Computed values

PET-OMAD-S (machine-learned potential) run on tetragonal KHF2, at 4 GPa finished: frequency of the lowest Γ-point optical mode (negative values denote imaginary frequencies) = 86.20 cm-1, mean linear thermal expansivity at room temperature = 29.50 10⁻⁶/K, Grüneisen parameter at room temperature = 1.817, Cp(300 K) = 72.28 J/(mol K), entropy (298.15 K) = 91.92 J/(mol K); vs measured: KHF2 (I4/mcm) at ambient pressure: heat capacity = 76.94 J/(mol K), standard entropy = 104.3 J/(mol K) (298.15 K, evaluated compilation)
PET-OMAD-S (machine-learned potential) run on AlB2-type HfB2, at 2.5 GPa finished: frequency of the lowest Γ-point optical mode (negative values denote imaginary frequencies) = 422.8 cm-1, mean linear thermal expansivity at room temperature = 5.363 10⁻⁶/K, CTE perpendicular to c at room temperature = 3.392 10⁻⁶/K, CTE ∥ c at room temperature = 9.305 10⁻⁶/K, Grüneisen parameter at room temperature = 1.296, Cp(300 K) = 50.19 J/(mol K); vs measured: HfB2 (AlB2 type, P6/mmm) at ambient pressure: heat capacity = 49.45 J/(mol K); HfB2 (P6/mmm) at ambient pressure: linear thermal expansion coefficient = 5.3 10⁻⁶/K (ceramic, mean up to the given temperature), linear thermal expansion coefficient = 6.39 10⁻⁶/K (polycrystal, in the basal plane, 298 to 1023 K, high-temperature X-ray diffraction), linear thermal expansion coefficient = 6.81 10⁻⁶/K (along c, 300 to 1000 K, X-ray diffraction)
PBEsol run on MoP (space group P-6m2), at 6 GPa finished: frequency of the lowest Γ-point optical mode (negative values denote imaginary frequencies) = 425.2 cm-1, mean linear thermal expansivity at room temperature = 4.550 10⁻⁶/K, CTE perpendicular to c at room temperature = 4.507 10⁻⁶/K, CTE ∥ c at room temperature = 4.637 10⁻⁶/K, Grüneisen parameter at room temperature = 1.405, Cp(300 K) = 42.14 J/(mol K)
PET-OMAD-S (machine-learned potential) run on B2NAs (space group P-4m2) finished: frequency of the lowest Γ-point optical mode (negative values denote imaginary frequencies) = 298.3 cm-1, mean linear thermal expansivity at room temperature = 2.732 10⁻⁶/K, CTE perpendicular to c at room temperature = 8.195 10⁻⁶/K, CTE ∥ c at room temperature = -8.192 10⁻⁶/K, Grüneisen parameter at room temperature = 0.604, Cp(300 K) = 61.56 J/(mol K)
PBEsol run on trigonal Cs2PtC2 (space group P-3m1, no. 164) finished: frequency of the lowest Γ-point optical mode (negative values denote imaginary frequencies) = 26.61 cm-1, mean linear thermal expansivity at room temperature = 20.79 10⁻⁶/K, CTE perpendicular to c at room temperature = 34.67 10⁻⁶/K, CTE ∥ c at room temperature = -6.979 10⁻⁶/K, Grüneisen parameter at room temperature = 1.364, Cp(300 K) = 106.75 J/(mol K)
PET-OMAD-S (machine-learned potential) run on cubic Sc3PbC (space group Pm-3m, no. 221) finished: frequency of the lowest Γ-point optical mode (negative values denote imaginary frequencies) = 125.6 cm-1, mean linear thermal expansivity at room temperature = 9.322 10⁻⁶/K, Grüneisen parameter at room temperature = 1.380, Cp(300 K) = 109.95 J/(mol K), entropy (298.15 K) = 136.35 J/(mol K)
PBEsol run on cubic SrF2 (space group Fm-3m, no. 225) finished: frequency of the lowest Γ-point optical mode (negative values denote imaginary frequencies) = 213.1 cm-1, mean linear thermal expansivity at room temperature = 18.35 10⁻⁶/K, Grüneisen parameter at room temperature = 1.699, Cp(300 K) = 69.96 J/(mol K), entropy (298.15 K) = 82.59 J/(mol K); vs measured: linear thermal expansion coefficient = 18.1 10⁻⁶/K (fluorite, single crystal), Grüneisen parameter = 1.62 (298 K, from thermal expansion, thermal and elastic data), heat capacity = 69.9 J/(mol K) (295 K), standard entropy = 82.1 J/(mol K) (298 K)
PBEsol run on hcp Hf (space group P63/mmc) finished: frequency of the lowest Γ-point optical mode (negative values denote imaginary frequencies) = 79.79 cm-1, mean linear thermal expansivity at room temperature = 6.388 10⁻⁶/K, Grüneisen parameter at room temperature = 1.145, Cp(300 K) = 25.18 J/(mol K), entropy (298.15 K) = 44.94 J/(mol K); vs measured: linear thermal expansion coefficient = 5.9 10⁻⁶/K (α (hcp), 273 to 873 K, isotropic average), Grüneisen parameter = 1, heat capacity = 25.7 J/(mol K) (hcp, 298 K, commercially pure, 0.2-3% Zr), standard entropy = 10.41 cal/(mol K) (hexagonal, 298 K)
PET-OMAD-S (machine-learned potential) run on rhombohedral GeSi3 (space group R3m, no. 160) finished: frequency of the lowest Γ-point optical mode (negative values denote imaginary frequencies) = 84.45 cm-1, mean linear thermal expansivity at room temperature = 3.380 10⁻⁶/K, CTE perpendicular to c at room temperature = 3.222 10⁻⁶/K, CTE ∥ c at room temperature = 3.695 10⁻⁶/K, Grüneisen parameter at room temperature = 0.495, Cp(300 K) = 83.68 J/(mol K)
PET-OMAD-S (machine-learned potential) run on half-Heusler TaFeSb (space group F-43m) finished: frequency of the lowest Γ-point optical mode (negative values denote imaginary frequencies) = 178.5 cm-1, mean linear thermal expansivity at room temperature = 8.381 10⁻⁶/K, Grüneisen parameter at room temperature = 1.893, Cp(300 K) = 70.50 J/(mol K), entropy (298.15 K) = 92.97 J/(mol K)
PET-OMAD-S (machine-learned potential) run on rhombohedral InBNP (space group R3m, no. 160) finished: frequency of the lowest Γ-point optical mode (negative values denote imaginary frequencies) = 134.6 cm-1, mean linear thermal expansivity at room temperature = 4.251 10⁻⁶/K, CTE perpendicular to c at room temperature = 6.123 10⁻⁶/K, CTE ∥ c at room temperature = 0.507 10⁻⁶/K, Grüneisen parameter at room temperature = 0.776, Cp(300 K) = 70.88 J/(mol K)
PBEsol run on Cu3Au-type Pd3Pb finished: frequency of the lowest Γ-point optical mode (negative values denote imaginary frequencies) = 96.48 cm-1, mean linear thermal expansivity at room temperature = 13.02 10⁻⁶/K, Grüneisen parameter at room temperature = 2.540, Cp(300 K) = 100.36 J/(mol K), entropy (298.15 K) = 163.28 J/(mol K)